First ionization energy
- chlorine: 12.97 eV
- vanadium: 6.75 eV
- palladium: 8.34 eV
- potassium: 4.34 eV
- erbium: 6.11 eV
- bromine: 11.81 eV
- uranium: 6.19 eV
- tungsten: 7.86 eV
- dysprosium: 5.94 eV
- xenon: 12.13 eV